First-principles data

At the r²SCAN level, Ba2ZnBr4F2 in Pm shows a compression modulus of 28 GPa.
At the GGA-PBEsol level, rock-salt CaS in Fm-3m ((001) biaxial strain, ε = +0.8%) shows a compression modulus of 58 GPa. When unstrained CaS (Fm-3m) is measured, the bulk modulus is 56.7 GPa (298 K, isothermal).
At the GGA-PBEsol level, Nb3W3Al2 in R32 shows a compression modulus of 215 GPa.
At the GGA-PBEsol level, Ca4S3O in Pm-3m shows a compression modulus of 67 GPa.
According to GGA-PBEsol, LiF (at 15 GPa) has a compression modulus of 134 GPa. Measurements on LiF (Fm-3m) at ambient pressure find a bulk modulus of 66.5 GPa (ultrasonic).
According to r²SCAN, HfNb3N4 in P-6m2 has a compression modulus of 316 GPa.
At the GGA-PBE level, LuZrNS in R3m shows a compression modulus of 150 GPa.
According to GGA-PBEsol, ordered ZnS0.5Te0.5 in P3m1 has a compression modulus of 61 GPa.
According to r²SCAN, NbAuAl in P4122 has a compression modulus of 177 GPa.
At the GGA-PBEsol level, Au shows a compression modulus of 175 GPa. As measured, Au (Fm-3m) has a bulk modulus of 167 GPa (fcc, commercial purity).
According to GGA-PBEsol, wurtzite BeS has a compression modulus of 97 GPa. When BeS (F-43m) is measured, the bulk modulus is 105 GPa.
According to PET-OMat-S (machine-learned potential), Cs2SnBr2Cl4 in I4/mmm has a compression modulus of 8 GPa.
At the GGA-PBEsol level, AlB2-type ScB2 in P6/mmm shows a compression modulus of 200 GPa. In experiments on it, the bulk modulus is 196 GPa (powder, high-pressure X-ray diffraction).
According to GGA-PBEsol, beta-AgI in P63mc has a compression modulus of 34 GPa. In the lab, it shows a bulk modulus of 24 GPa (B4, 295 K).
At the GGA-PBEsol level, rock-salt LiCl (at 7.5 GPa) shows a compression modulus of 66 GPa. When LiCl (rocksalt, Fm-3m) at ambient pressure is measured, the bulk modulus is 29.8 GPa (298 K, isothermal, from compiled compressibilities).
According to PET-OMAD-S (machine-learned potential), RhAl in P63/mmc has a compression modulus of 171 GPa.
According to PET-OMAD-S (machine-learned potential), AlB2-type HfB2 in P6/mmm (at 2.5 GPa) has a compression modulus of 232 GPa. In experiments on HfB2 (P6/mmm), the bulk modulus is 282 GPa (powder, radial X-ray diffraction under pressure).
According to GGA-PBEsol, B1 NbC has a compression modulus of 322 GPa. When it is measured, the bulk modulus is 296 GPa.
At the PET-OMat-S (machine-learned potential) level, TiMoN in I41md shows a compression modulus of 205 GPa.
At the r²SCAN level, RbNaV2O6 in P-1 shows a compression modulus of 26 GPa.
According to GGA-PBEsol, B1 LaSb has a compression modulus of 58 GPa. In experiments on it, the bulk modulus is 71.5 GPa (powder, high-pressure X-ray diffraction).
At the GGA-PBEsol level, MoSiAs in P4/nmm shows a compression modulus of 177 GPa.
At the GGA-PBEsol level, NaLaO2 in R-3m shows a compression modulus of 69 GPa.
At the GGA-PBEsol level, TiN shows a compression modulus of 302 GPa. In the lab, it shows a bulk modulus of 270 GPa (polycrystal, 298 K).